{"compound": "F6 K1 Na1 Sn1", "space_group": "No. 149", "method": "HSE06", "theoretical band gap [eV]": 7.95}
{"compound": "(110)-oriented Pt3 Rh1 V2 surface", "space_group": "No. 25", "system": "6.6 Å thick film", "method": "HSE06", "theoretical band gap [eV]": 0.00}
{"compound": "Hf1 Mg5 Sc4", "space_group": "No. 123", "method": "r²SCAN", "theoretical band gap [eV]": 0.00}
{"compound": "Ge2 La1 Mg2", "space_group": "No. 139", "method": "r²SCAN", "theoretical band gap [eV]": 0.00}
{"compound": "Hg2Cr2O8·H2O", "space_group": "No. 15", "method": "HSE06", "theoretical band gap [eV]": 3.45}
{"compound": "B6 Sc1 Y2", "space_group": "No. 55", "method": "r²SCAN", "theoretical band gap [eV]": 0.00}
{"compound": "Al1 Au1 S2", "space_group": "No. 49", "method": "r²SCAN+rVV10+SOC", "theoretical band gap [eV]": 1.41}
{"compound": "Hf1 O5 Sc2", "space_group": "No. 36", "method": "r²SCAN", "theoretical band gap [eV]": 5.21}
{"compound": "Al1 Ca2 O6 Ta1", "space_group": "No. 99", "method": "HSE06", "theoretical band gap [eV]": 4.32}
{"compound": "C15H18BrNO4S", "space_group": "No. 4", "method": "HSE06", "theoretical band gap [eV]": 4.77}
{"compound": "Rb2Ag2ZrSe4", "space_group": "C222", "method": "HSE06", "theoretical band gap [eV]": 2.51}
{"compound": "In1 Pd4 Sc1", "space_group": "No. 12", "method": "r²SCAN", "theoretical band gap [eV]": 0.00}
{"compound": "SrY2GeN4", "space_group": "Cmcm", "method": "r²SCAN", "theoretical band gap [eV]": 1.45}
{"compound": "O6 Rb1 Te2 Y1", "space_group": "No. 62", "system": "structure relaxed at the r²SCAN level", "method": "HSE06", "theoretical band gap [eV]": 4.29}
{"compound": "Fe1 In1 Li2 O4", "space_group": "No. 119", "method": "r²SCAN+U", "theoretical band gap [eV]": 2.78}
{"compound": "ordered CuGaSe0.5Te1.5", "space_group": "No. 5", "system": "-1.2% equibiaxial strain in (001)", "method": "HSE06", "theoretical band gap [eV]": 1.34}
{"compound": "Cs4KI5", "space_group": "I4/mmm", "method": "HSE06", "theoretical band gap [eV]": 4.89}
{"compound": "(001)-oriented Au1 La1 Pd2 surface", "space_group": "No. 51", "system": "13.7 Å thick film", "method": "r²SCAN", "theoretical band gap [eV]": 0.00}
{"compound": "Ca3V2O8", "space_group": "C2/m", "system": "-1.5% uniaxial strain along [010]", "lab value": "unstrained Ca3V2O8 (R3c): band gap 3.55 eV (powder, UV-vis diffuse reflectance)", "method": "evGW@r²SCAN", "theoretical band gap [eV]": 6.97}
{"compound": "Gd2 O5 Zr1", "space_group": "No. 62", "method": "r²SCAN", "theoretical band gap [eV]": 4.31}
{"compound": "BaNiScSe3", "space_group": "C2/m", "method": "HSE06", "theoretical band gap [eV]": 0.78}
{"compound": "NaBiTi2O6", "space_group": "Imm2", "system": "on the lattice of NaBiHf2O6", "lab value": "unstrained Bi0.5Na0.5TiO3 (rhombohedral perovskite, R3c): band gap 3.07 eV (powder, UV-vis absorption)", "method": "HSE06", "theoretical band gap [eV]": 4.12}
{"compound": "Cd1 Cs1 La1 S3", "space_group": "No. 63", "method": "HSE06", "theoretical band gap [eV]": 3.64}
{"compound": "carbon diselenide", "space_group": "No. 62", "system": "P = 2 GPa", "method": "HSE06+D3", "theoretical band gap [eV]": 2.45}